{"compound": "RbLiSr2Br6", "space_group": "R3", "method": "r²SCAN+rVV10", "V/N [Å³ per atom]": 35}
{"compound": "Nb5Pd4Pt", "space_group": "P4/mmm", "method": "r²SCAN", "V/N [Å³ per atom]": 16}
{"compound": "CmAs", "space_group": "Fm-3m", "method": "r²SCAN", "V/N [Å³ per atom]": 26}
{"compound": "Nb-Co-Al compound Nb2CoAl3", "space_group": "P63/mmc", "method": "GGA-PBEsol", "V/N [Å³ per atom]": 14}
{"compound": "Sc4Hf2Al3N3 (scandium hafnium aluminum nitride)", "space_group": "C2/c", "method": "r²SCAN", "V/N [Å³ per atom]": 16}
{"compound": "CuC32N8Cl16", "space_group": "C2/m", "method": "r²SCAN+rVV10", "V/N [Å³ per atom]": 15, "lab value": "volume 14.98 Å³/atom (295 K, diffraction)"}
{"compound": "Sc4Rh7Ge6 (scandium rhodium germanide)", "space_group": "Im-3m", "method": "r²SCAN", "V/N [Å³ per atom]": 16}
{"compound": "Ba4ZnAl", "space_group": "P4/mmm", "method": "DFT-LDA", "V/N [Å³ per atom]": 39}
{"compound": "NbNi3", "space_group": "Pm-3n", "method": "GGA-PBEsol", "V/N [Å³ per atom]": 12, "lab value": "NbNi3 (Pmmn): volume 12.32 Å³/atom (diffraction)"}
{"compound": "ScInSe2", "space_group": "R-3m", "method": "SevenNet-0 (machine-learned potential)", "V/N [Å³ per atom]": 26}
{"compound": "MnCu4In", "space_group": "P63mc", "method": "r²SCAN", "V/N [Å³ per atom]": 14}
{"compound": "ScIrSi3 (scandium iridium silicide)", "space_group": "I4mm", "method": "PET-OMat-S (machine-learned potential)", "V/N [Å³ per atom]": 16}
{"compound": "TaNb2Ru5", "space_group": "Pbam", "method": "r²SCAN", "V/N [Å³ per atom]": 15}
{"compound": "NaAu3HfTe4 (sodium gold hafnium telluride)", "space_group": "P-43m", "system": "under biaxial strain of +1.2% in the (001) plane", "method": "r²SCAN", "V/N [Å³ per atom]": 31}
{"compound": "Nb-Mo-Pt-Rh compound NbMo4Pt2Rh", "space_group": "P-4m2", "method": "HSE", "V/N [Å³ per atom]": 16}
{"compound": "Mg2Cd2Zn2Te5Se", "space_group": "C2", "method": "r²SCAN", "V/N [Å³ per atom]": 31}
{"compound": "ZnInBi", "space_group": "F-43m", "method": "r²SCAN+rVV10", "V/N [Å³ per atom]": 26}
{"compound": "Ti2IrSi5 (titanium iridium silicide)", "space_group": "C222", "method": "TM", "V/N [Å³ per atom]": 13}
{"compound": "SrPt2B2 (strontium platinum boride)", "space_group": "Fddd", "method": "GGA-PBEsol", "V/N [Å³ per atom]": 16}
{"compound": "SrGe2Br3Cl3", "space_group": "Cm", "method": "SCAN+rVV10", "V/N [Å³ per atom]": 29}
{"compound": "AgVS2 (silver vanadium sulfide)", "space_group": "C2/m", "method": "r²SCAN", "V/N [Å³ per atom]": 18}
{"compound": "Sc-Hf-Ga compound ScHf3Ga12", "space_group": "P4mm", "method": "r²SCAN", "V/N [Å³ per atom]": 17}
{"compound": "VMoSi3Ge", "space_group": "Cm", "method": "HSE12", "V/N [Å³ per atom]": 13}
{"compound": "L12 Pt3Ge", "space_group": "Pm-3m", "method": "OFR2", "V/N [Å³ per atom]": 15}